Computed values

MACE-MPA-0 (machine-learned potential) run on NbLu2KO6 (R3) finished: lowest optical phonon at the zone centre (negative if imaginary) = 97.88 cm⁻¹
r2SCAN run on ZnCu8Pd2 (P-1) finished: mean Bader charge (Pd) = -0.41 e, mean Bader charge (Cu) = 0.06 e, mean Bader charge (Zn) = 0.33 e
r²SCAN+rVV10 with HSE06 band edges run on YRbS2 (R-3m), Zr(Y) defect, in the growth limit that most favours this defect (remark: further charges may be stable) finished: formation energy with Fermi level in mid gap = -0.51 eV
HSE06 run on Np3PtRb2O12 (R-3m) finished: theoretical least direct gap = 2.57 eV
r²SCAN+U run on CoLa2Ba2Te2O12 (R-3) finished: field gradient Vzz (Ba) = 7.15 ×10²¹ V/m², field gradient's asymmetry (Ba) = 0.00, quadrupole coupling size (Ba) = 40.8 MHz, highest NQR line (Ba) = 20.4 MHz, field gradient Vzz (La) = -3.29 ×10²¹ V/m², field gradient's asymmetry (La) = 0.00
HSE06 run on FeKRb2F6 (Fm-3m), (110)-oriented surface, top layer 2 F, then Rb2KFeF2, from the bulk band edges finished: surface electron affinity = 2.85 eV
r2SCAN run on Zn5Fe2 (P4/mbm) finished: resistivity times mean free path along worst axis = 29.0 ×10⁻¹⁶ Ω m²
r²SCAN+rVV10 with HSE06 band edges run on SnBa3TeS4 (Cmcm), Al(Sn) defect (remark: further charges may be stable) finished: zero phonon line (electron capture at charge 0) = 2.24 eV, relaxation energy (electron capture at charge 0) = 0.52 eV, mean phonon energy (electron capture at charge 0) = 16 meV, lower bound on the Huang Rhys factor (electron capture at charge 0) = 31.9, classical barrier to nonradiative capture (electron capture at charge 0) = 1.44 eV, emission peak if radiative (electron capture at charge 0) = 1.72 eV
r²SCAN+rVV10 run on Ca4P2Se (Fd-3m) finished: volume = 30.9 Å³ per atom
r2SCAN run on Al5RuNi4 (P4/mmm) finished: mean Bader basin volume (Ni) = 17.6 Å³, mean Bader basin volume (Ru) = 22.0 Å³, mean Bader basin volume (Al) = 5.7 Å³
r2SCAN run on Zr6WGa2 (P-62m) finished: mean Bader basin volume (Zr) = 17.7 Å³, mean Bader basin volume (W) = 29.8 Å³, mean Bader basin volume (Ga) = 26.1 Å³
r²SCAN+rVV10 with HSE06 band edges run on cobalt aluminide (110) on a 4H-type silicon carbide (10−10) substrate finished: electron barrier = 1.60 eV
r2SCAN run on BeCu2SiS4 (I-42m) finished: lowest optical phonon at the zone centre (negative if imaginary) = 109.5 cm⁻¹, mean lattice thermal conductivity at 300 K = 9.545 W/(m K), lattice thermal conductivity across the c axis at 300 K = 10.13 W/(m K), lattice thermal conductivity along the c axis at 300 K = 8.365 W/(m K), mean lattice thermal conductivity at 300 K with a single isotope of each element = 9.646 W/(m K)
r2SCAN run on Ti5C4H (I4/m) finished: resistivity at 300 K of a square wire 8 nm wide in r2SCAN = 39.3 μΩ cm
r²SCAN+rVV10 shifted to the HSE06 gap run on K2TiBr4Cl2 (C2/m) finished: refractive index at 589 nm (at 22° from a) = 2.09, refractive index at 589 nm (at 16° from c) = 2.18, refractive index at 589 nm (along b) = 2.21
PET-OMat-S (machine-learned potential) run on AlGa2AgLa (I-4m2) finished: elastic constant C44 = 51.01 GPa, Poisson's ratio (Hill average) = 0.254, longitudinal speed of sound in a polycrystal = 4.477 km/s, transverse speed of sound in a polycrystal = 2.571 km/s, elastic Debye temperature = 309.1 K
r²SCAN+rVV10 and HSE06 run on CeKSiS4 (P2_1) finished: elastic constant (C11) = 64.1 GPa, elastic constant (C12) = 12.6 GPa, elastic constant (C13) = 15.6 GPa, elastic constant (C22) = 54.0 GPa, elastic constant (C23) = 10.4 GPa, elastic constant (C33) = 41.9 GPa
r2SCAN run on NpY5N6 (C2/m) finished: nearest neighbours (Np–N) = 2.40 Å, nearest neighbours (Y–N) = 2.44 Å
r²SCAN+rVV10 run on AuBiSb2 (C2/m) finished: unscreened plasma energy of free electrons = 7.28 eV, least unscreened plasma energy over polarisations = 6.29 eV, lowest plasmon = 15.08 eV, plasmonic quality −ε1/ε2 at 633 nm = 1.4, sunlight absorbed by an opaque piece = 18 %, daylight through a 10 nm film = 14 %
HSE06 run on Mn2Ca3Ba3N8 (P2_12_12_1) finished: theoretical band gap = 1.26 eV
r²SCAN+rVV10 run on P-6m2 TaN(11-20) on R-3c Fe2O3(0001) (remark: this method failed a lab check: work of separation) finished: work of separation = 3.99 J/m²
r²SCAN+rVV10 with HSE06 band edges run on SrCa3Te4 (Cmmm), N on Te's site, site 4i at 0 0.25 0 finished: transition level above valence band (+1/0) = 0.30 eV, transition level below conduction band (+1/0) = 2.02 eV, transition level above valence band (0/-1) = 0.46 eV, transition level below conduction band (0/-1) = 1.85 eV
r2SCAN run on RbCr5S8 (C2/m) finished: theoretical band gap = 1.21 eV
r²SCAN+rVV10 run on Sn3SrCl8 (Pm-3m) finished: energy above hull = 59 meV/atom, cohesive energy = 3.49 eV/atom, density = 3.70 g/cm³, formation energy with spin-orbit coupling = -1.583 eV/atom
r2SCAN run on Ac4SbS3 (I4/mmm) finished: density = 7.46 g/cm³, energy above competing phases = 61 meV/atom, cohesive energy = 5.23 eV/atom, states at Fermi level = 0.46 per eV per atom
r²SCAN+U run on K2NiCO7P (P2_1/m) finished: electrons per atom (filled shells, P 3p) = 1.1, band centre from the valence band top (filled shells, P 3p) = -4.75 eV, electrons per atom (filled shells, O 2p) = 4.9, band centre from the valence band top (filled shells, O 2p) = -3.15 eV
rVV10 run on C22H12N2O2S (P-1), at 3 gigapascals finished: volume = 8.7 Å³ per atom [experiment: C22H12N2O2S (P-1) at ambient pressure: volume 10.21 Å³/atom (173 K, diffraction)]
HSE06 run on CdAgKS2 (P2/c) finished: theoretical band gap = 2.90 eV [experiment: CdAgKS2 (alloy, P-3m1): band gap 1.92 eV (diffuse reflectance)]
r²SCAN+rVV10 shifted to the HSE06 gap run on AgNaRbAs (P2_1/m) finished: refractive index at long wavelengths = 2.75, electronic permittivity = 7.55, refractive index at 589 nm = 3.20, birefringence at long wavelengths = 0.580, birefringence at 589 nm = 0.669, onset of direct absorption at 1 per μm = 1.75 eV
r²SCAN with HSE06's shift run on a-HfTeOx (Hf:Te = 21:79) (remark: a learned potential made the glass) finished: theoretical Tauc gap = 3.724 eV, refractive index at 633 nm = 2.133
r2SCAN run on AgCu3Pd12 (P4/mmm) finished: resistivity times mean free path along worst axis = 7.69 ×10⁻¹⁶ Ω m²
r2SCAN run on Ti5Si2P (I4/mcm) finished: colour CIELAB (L*) = 76, colour CIELAB (a*) = -2, colour CIELAB (b*) = 3, colour CIELAB (C*) = 4